Calculated properties

HSE06 predicts that high-temperature BaSiO3 has an E_f of -3.09 eV/atom. Experiment gives BaSiO3 (P212121) a formation enthalpy of -1623.6 kJ/mol (298 K).
PBEsol gives tetragonal PdO [P42/mmc, #131] (at a pressure of 10 GPa) a G_VRH of 30.77 GPa, a Young's modulus (Voigt–Reuss–Hill average) of 88.34 GPa, a c11 of 288.4 GPa, a c12 of 144.2 GPa, a c13 of 225.5 GPa and a c33 of 414.5 GPa.
r2SCAN gives CoAg2Se2 [Ibam, #72] a largest atomic magnetic moment of 2.12 μB, a μ0M of 0.00 T, an absolute spin polarisation at the Fermi level of 0.0 % and a magnetic energy difference ΔE = E_other − EFM (lowest-energy other order) of -95.7 meV per magnetic atom.
HSE06 gives SnCa2O4 [Pbam, #55] a calculated lowest direct bandgap of 4.62 eV. When it is measured, the band gap is 5.05 eV.
PBEsol predicts that rock salt ScN [Fm-3m, #225] has a length of lattice vector a of 4.466 Å, a mass per unit volume of 4.397 g/cm^3, a mean NN distance of 2.233 Å and a mean separation ⟨d⟩ between scandium and its 6 closest neighbors of 2.233 Å. Experiment gives it a = 4.509 Å (diffraction) and a density of 4.298 g/cm³ (X-ray).
optB88-vdW predicts that the (110) surface of Ta2O5 [Cmmm, #65] (3.7 Å thick) has a specific surface energy of 0.80 J/m^2.
r2SCAN predicts that InLiS2 [Pna21, #33] has a calculated lowest direct bandgap of 2.76 eV. When it is measured, the band gap is 3.72 eV (orthorhombic wurtzite-type (beta-NaFeO2 type), single crystal, 80 K, optical absorption edge).
PET-OMAD-S+D3(BJ) (machine-learned potential) predicts that a 2D slab of ordered In0.5Ga0.5Se [R3m, #160] (2L) has a cleaving energy of 0.50 J/m^2.
TPSS predicts that Al [I4/mmm, #139] has an electronic density of states at the Fermi level N(EF) of 0.453 states/eV per atom and an avg. Fermi velocity vF of 14.79 10⁵ m/s.
PBEsol predicts that tetragonal zircon BiVO4 [I41/amd] (at 9 GPa) has an ε(0) of 22.6. As measured, BiVO4 (C2/c) at ambient pressure has a static permittivity of 68 (ceramic, microwave frequency).
r2SCAN+rVV10 predicts that SnPbS2 [P21/m, #11] has a mass per unit volume of 6.39 g/cm^3, an energy relative to competing phases of 15 meV atom⁻¹ and an E_coh per atom of 3.76 eV/atom. In experiments on SnPbS2 (teallite, Pnma), the density is 6.36 g/cm³ (measured on mineral).
r2SCAN+rVV10 predicts that Ba2H3Cl [P-3m1, #164] has a mass per unit volume of 4.30 g/cm^3, an energy relative to competing phases of 2 meV atom⁻¹ and an E_coh per atom of 3.42 eV/atom.